First-principles data

Q: What does HSEsol give for ordered WSe$_{1.5}$Te$_{0.5}$ (space group P$\bar{6}$m2)?
A: The calculated band gap E$_g$ is 1.2 eV.

Q: What does r2SCAN+D4 give for α-BiB$_3$O$_6$ (space group C2)?
A: The lattice constant a is 7.184 Å, the b-axis length is 4.873 Å, the lattice constant c is 6.499 Å and the β angle is 104.91 °.
Measurements on it find a = 7.12, b = 4.995, c = 6.508 Å (four-circle X-ray diffraction, on the paper's own axes).

Q: What does M06 give for ordered InP$_{0.75}$As$_{0.25}$ (space group P3m1)?
A: The calculated minimum direct energy gap is 1.282 eV.

Q: What does r2SCAN, with independent particles give for Co2 Fe1 Sc1 (space group Fm$\bar{3}$m)?
A: The extinction coefficient k of the film at 248 nm is 3.03 and the 248 nm refractive index (RI) of the film is 2.25.

Q: What does r2SCAN give for Ca2LaPt2 (space group P21/m)?
A: The density of states at the Fermi energy is 0.50 per eV per atom.

Q: What does r2SCAN+rVV10 give for ordered Mg$_{0.2}$Hg$_{0.8}$S (space group P3m1)?
A: The calculated minimum direct band gap is 0.18 eV and the calculated band gap including spin-orbit coupling is 0.13 eV.

Q: What does r2SCAN give for the (210) facet of Mn1 Pd1 Pt1 (space group Pnma)?
A: The work function is 4.8 eV.

Q: What does PET-OMat-S (machine-learned potential) give for Cu3 Pt2 Ti5 (space group P3m1) (remark: without LO-TO splitting)?
A: The maximum zone-center phonon frequency (no LO-TO splitting) is 280 1/cm.

Q: What does r2SCAN+U give for Ac1 Co1 O5 Pa1 (space group C2/c)?
A: The m$_e$* is 13.00 mₑ.

Q: What does r2SCAN give for C4 Co1 N6 (space group Pnnm)?
A: The magnetization M is 0.3 Bohr magnetons per atom.

Task: estimate the r2SCAN+rVV10 result for In(101) deposited on Mo$_3$B$_2$(201), fit 2.
Answer: work of separation 2.39 J m-2, shortest nearest-neighbor distance across the interface 2.42 Å and work function of In minus that of Mo$_3$B$_2$ -0.782 eV

Q: What does r2SCAN+rVV10 give for Ce1 Si1 (space group Pnma)?
A: The cohesive energy E$_{coh}$ is 5.31 eV atom⁻¹.

Q: What does r2SCAN give for N5 Sc4 Ta1 (space group C2/m)?
A: The magnetization M is 0.0 Bohr magnetons per atom.

Q: What does r2SCAN give for Pt1 Rh2 V1 (space group Ama2)?
A: The DOS(E$_F$) (with SOC) is 0.78 per eV per atom and the cohesive energy including spin-orbit coupling is 5.54 eV atom⁻¹.

Q: What does r2SCAN give for SrRh2As2 (space group I4/mmm)?
A: The total e–ph coupling constant is 0.70, the relative contribution of the three lowest phonon branches to λ is 52 %, the superconducting T$_c$ is 2.8 K, the superconducting critical temperature T$_c$ (anisotropic calculation) is 3.2 K, the McMillan T$_c$ is 3.1 K and the Allen–Dynes T$_c$ is 3.3 K.

Task: estimate the PBEsol result for Al2 B1 Ga2 In1 P6 (space group Cm).
Answer: formation energy -0.3 eV atom⁻¹

Q: What does Boltzmann equation in r2SCAN give for Ca2 Li2 O13 Si5 (space group P$\bar{1}$)?
A: The fractional contribution of intermode tunnelling to κ$_{ph}$ at room temperature from the phonon Boltzmann equation in r2SCAN is 38.00 %, the κ$_{ph}$ anisotropy ratio (max/min, 300 K, r2SCAN-BTE) is 1.51, the lattice thermal conductivity along the least conductive direction at room temperature (BTE, r2SCAN) is 1.65 W m-1 K-1, the average phonon linewidth-to-frequency ratio at room temperature from the Boltzmann transport equation with r2SCAN is 3.80 % and the Tr(κ$_L$)/3 (r2SCAN, T = 300 K) is 2.12 W m-1 K-1.

Q: What does r2SCAN give for Be1 Mg1 Se2 (space group Cm)?
A: The bulk modulus (K) is 61.8 GPa.

Q: What does r2SCAN+rVV10 and PBEsol+U give for Zn4MnTe4Se (space group I-4)?
A: The elastic stiffness constant C$_{16}$ is 7.7 GPa.

Q: What does r2SCAN give for Mn1 O1 (space group Cm) (at 8 GPa)?
A: The maximum site-projected spin moment is 4.276 μ_B.
In experiments on Mn1 O1 (rock-salt, Fm-3m) at ambient pressure, the ordered moment is 4.7 μB (for Mn).

Q: What does HSE06+SOC give for the junction between Hg$_{0.375}$Cd$_{0.1875}$Mg$_{0.4375}$Se and ZnS$_{1-x}$Te$_x$ (x = 0.6875) grown on ZnS$_{0.3125}$Te$_{0.6875}$(001)?
A: The conduction band discontinuity ΔE$_c$ (positive if higher in ZnS$_{0.3125}$Te$_{0.6875}$) is 1.090 eV, the valence band discontinuity ΔE$_v$ (positive if higher in Hg$_{0.375}$Cd$_{0.1875}$Mg$_{0.4375}$Se) is -0.722 eV, the calculated band gap E$_g$ of Hg$_{0.375}$Cd$_{0.1875}$Mg$_{0.4375}$Se is 1.400 eV and the calculated band gap E$_g$ of ZnS$_{0.3125}$Te$_{0.6875}$ is 1.768 eV.

Q: What does r2SCAN give for As1 Co1 Rh1 (space group Pnma)?
A: The logarithmic volume derivative of the magnetic moment is 2.51 and the bulk modulus (K) is 201 GPa.

Q: What does r2SCAN+D3(BJ) give for MgTiN2 (space group R-3m)?
A: The m$_e$* is 0.45 mₑ.

Task: estimate the HSE06 result for Mn1 O4 Zn3 (space group Pmmm).
Answer: m$_e$* 0.24 mₑ

Q: What does r2SCAN give for Ta2V (space group Cmcm)?
A: The calculated band gap including spin-orbit coupling is 0.00 eV.

Q: What does r2SCAN give for Hf5 N2 (space group C2/c)?
A: The elastic stiffness constant C$_{44}$ is 117 GPa, the elastic stiffness constant C$_{55}$ is 97.9 GPa, the elastic stiffness constant C$_{66}$ is 92.6 GPa, the elastic stiffness constant C$_{15}$ is -9.6 GPa, the elastic stiffness constant C$_{25}$ is 16.0 GPa and the elastic stiffness constant C$_{35}$ is -15.2 GPa.

Q: What does r2SCAN give for La4ZnGaN (space group Cmcm)?
A: The La 5d PDOS per atom integrated over occupied states is 2.0, the occupied La 5d band center relative to the Fermi level is -1.61 eV, the La 4f PDOS per atom integrated over occupied states is 0.2, the occupied La 4f band center relative to the Fermi level is -1.56 eV, the Zn 3d PDOS per atom integrated over occupied states is 9.9 and the occupied Zn 3d band center relative to the Fermi level is -7.13 eV.

Task: estimate the r2SCAN result for Cl12 Mg7 S1 (space group R$\bar{3}$).
Answer: m*$_{DOS}$ (electrons) 0.38 mₑ, effective density of states in the conduction band at room temperature 6e+18 per cm³, energy offset of the second conduction band from the first 0.96 eV, hole effective mass m$_p$* 3.3 mₑ, effective hole mass for density of states calculations 9.2 mₑ and valence band effective density of states N$_v$ at room temperature 7e+20 per cm³

Task: estimate the r2SCAN result for dilute-limit As incorporation in Fe1 Ge1 Mn1 (space group P$\bar{3}$m1) (remark: it replaces Ge).
Answer: enthalpy of dissolution per solute atom at saturation 0.55 eV and solute-induced volume change 1.4 Å³ per solute atom

Task: estimate the the study of a defect (r2SCAN, against HSE06's band edges) result for the hydrogen interstitial (H$_{\mathrm{i}}$) in Al1 Cu2 In1 Se4 (space group I$\bar{4}$).
Answer: formation energy of the defect with the Fermi level at mid-gap, under growth conditions that favour it 1.73 eV

Task: estimate the r2SCAN+rVV10 result for Ni1 P1 S3 (space group C2/m) (temp. 300 K).
Answer: size of cubic forces relative to harmonic forces in per cent for classical thermal motion 15, 4ph percentage of the scattering rate of heat-carrying modes 5 and coherences' conductivity κ$_C$ as a percentage of total lattice thermal conductivity 2

Q: What does r2SCAN give for Au4 Ge2 U1 (space group Cmmm)?
A: The average volume per atom is 19 Å^3/atom.